| Compound | Symmetry | Method | Estimated Stokes shift of the Ce³⁺ emission [eV] | Estimated FWHM of each of the two Ce³⁺ emission bands at 300 K [meV] |
|---|---|---|---|---|
| CaSbF5 | Cc, #9 | an estimate of Ce³⁺'s light (PBEsol ΔSCF and a learned potential's force constants) | 0.42 | 257 |
| SrGe4O9 | P321, #150 | an estimate of Ce³⁺'s light (r2SCAN+U ΔSCF and a learned potential's force constants) | 0.22 | 189 |
| LaYB2O6 | P-1, #2 | an estimate of Ce³⁺'s light (PBEsol ΔSCF and a learned potential's force constants) | 0.11 | 139 |
| Sr3AlO4F | I4/mcm, #140 | an estimate of Ce³⁺'s light (PBEsol ΔSCF and a learned potential's force constants) | 0.17 | 167 |